Simulation summary

We ran OFR2 on ZrGeSb (P4/nmm) (-1% uniaxial strain along [001]) and found that its D(E) averaged from about 0.2 eV below to about 0.2 eV above E$_F$ is 0.333 states/eV per atom, its strain energy E$_s$ is 1.214 meV/atom and its σ (uniaxial, tension positive) is -1.976 GPa.

When ZnCdMg$_2$Se$_4$ (I$\bar{4}$2m) is calculated with QSGW, the lowest direct quasiparticle bandgap at the QSGW level is 3.86 eV.

When CaN$_2$ (I4/mmm) is calculated with DFT (r2SCAN), the root mean square atomic displacement (Ca, ∥ c, 298 K) is 0.095 Å, the 298 K rms displacement ⟨u_⊥c²⟩^(1/2) of calcium atoms is 0.095 Å, the root mean square atomic displacement (N, ∥ c, 298 K) is 0.100 Å and the 298 K rms displacement ⟨u_⊥c²⟩^(1/2) of nitrogen atoms is 0.108 Å.

We ran DFT (r2SCAN) on MgPt6Zn8 (R-3) and found that its V$_{zz}$(Mg) is 2.54 ×10²¹ V/m², its EFG asymmetry parameter η at the Mg site is 0.00, its magnitude of the Mg quadrupole coupling constant is 12.2 MHz and its highest-frequency Mg NQR line is 3.67 MHz.

When a vanadium substitutional on In in perovskite InBiO$_3$ (Pna2$_1$) is calculated with hybrid DFT (HSE06), the charge-state transition level (2+/+) referenced to the VBM is 1.40 eV, the charge-state transition level (2+/+) under the CBM is 2.78 eV, the charge-state transition level (+/0) referenced to the VBM is 2.14 eV, the donor ionization energy (+/0) is 2.04 eV, the acceptor ionization energy (0/-) is 3.09 eV and the charge-state transition level (0/-) under the CBM is 1.09 eV.

We ran DFT (r2SCAN) on Mg3PtZn (Pmmn) and found that its total DOS at the Fermi energy calculated with SOC is 0.40 per eV per atom and its cohesive energy with SOC is 2.80 eV per atom.

When Se vacancy in Sr6SeS5 (C2/m) (in the growth that favours it most) is calculated with r2SCAN+rVV10 with HSE06 band edges (remark: further charges may be stable), the ΔE$_f$(q = +2) with the Fermi energy at the VBM is -3.91 eV, the ΔE$_f$(q = +1) with the Fermi energy at the VBM is -2.39 eV and the ΔE$_f$(q = 0) with the Fermi energy at the VBM is 0.44 eV.

We ran r2SCAN+U on NiNaF$_3$ (Cmcm) and found that its volume is 11.0 Å³/atom. When it is measured, the volume is 11.26 Å³/atom (293 K, diffraction).

We ran hybrid DFT (HSE06) on HgRbF$_5$ (C2/m) and found that its computed band gap is 1.28 eV.

When the (011) surface of Ra2TiO4 (P21/c) is calculated with DFT (r2SCAN), the surface energy σ is 0.65 J m⁻².

We ran hybrid DFT (HSE06) on Pd$_8$PtLi$_3$ (R$\bar{3}$m) and found that its computed band gap is 0.00 eV.

We ran DFT (r2SCAN) on InNiMg$_2$ (P6$_3$/mmc) and found that its bandwidth of hyperbolic dispersion is 0.11 eV and its mean ε2 over 800–2500 nm (interband only, no Drude term) is 21.

When Ga$_2$La$_8$Ge (C2/m) is calculated with DFT (r2SCAN), the imaginary dielectric function ε$_2$ (interband only) at 3 eV is 12 and the imaginary dielectric function ε$_2$ (interband only) at 5 eV is 5.0.

When AlHf$_7$C$_2$N$_2$ (Pmm2) (at a pressure of 4 GPa) is calculated with DFT (r2SCAN), the D(E) averaged from about 0.4 eV below to about 0.4 eV above E$_F$ is 0.440 states/eV per atom.

When InAlP$_2$ (Cm) is calculated with hybrid DFT (HSE06), the computed band gap is 2.37 eV. In the lab, In0.5Al0.5P (zincblende random alloy, F-43m) shows a smallest direct gap of 2.6 eV (film, low-temperature optical absorption).

We ran r2SCAN+rVV10 with HSE06 band edges on the V$_2$AlC (10$\bar{1}$0)/CdZnTe$_2$ (100) [zincblende (110)] interface (remark: this method failed a lab check: a barrier's change between two metals on one substrate) and found that its Φ$_{Bn}$ is 0.72 eV and its Φ$_{Bp}$ is 0.81 eV.